Values from experiment

Researchers measured Cs2Mo5O16 (C2/c, Z = 4, diffraction) and found that its cell volume is 1440 Å³.
Researchers measured Nb3Ge (Pm-3n, 8 atoms per cell, diffraction) and found that its cell volume is 138 Å³.
Researchers measured Na3AuO2 (P42/mnm, Z = 4, diffraction) and found that its cell volume is 431 Å³.
Researchers measured SrB6 (cubic hexaboride, Pm-3m, 7 atoms per cell) and found that its cell volume is 74 Å³.
When CuH4C2S2N2Cl (Pbca, Z = 8, diffraction) is measured, the cell volume is 1230 Å³.
When LiNbO3 (hexagonal, R3c, hexagonal axes, Z = 6) is measured, the cell volume is 318 Å³.
Researchers measured VO (fcc lattice, Fm-3m, 8 atoms per cell) and found that its cell volume is 69 Å³.
When Cu2H9C6I2N2 (P-1, 42 atoms per cell, 200 K, diffraction) is measured, the cell volume is 513 Å³.
Researchers measured NiAs3 (skutterudite, Im-3, 32 atoms per cell, 298 K) and found that its cell volume is 578 Å³.
When Fe7C3 (hexagonal P6_3mc, P63mc, Z = 2, metastable phase) is measured, the cell volume is 186 Å³.
When Hf6CoBi2 (P-62m, Z = 1, polycrystal, powder XRD) is measured, the cell volume is 190 Å³.
Researchers measured ReNCl4 (I4, 12 atoms per cell, crystal structure determination) and found that its cell volume is 277 Å³.
Researchers measured La4In21Pd10 (C2/m, 70 atoms per cell, diffraction) and found that its cell volume is 1480 Å³.
Researchers measured C5H4N3 (P21, Z = 4, 296 K, diffraction) and found that its cell volume is 473 Å³.
Researchers measured LuN (Fm-3m, 8 atoms per cell) and found that its cell volume is 108 Å³.
Researchers measured ZnCr2Se4 (spinel, Fd-3m, 56 atoms per cell, 4.4 K, neutron powder diffraction) and found that its cell volume is 1150 Å³.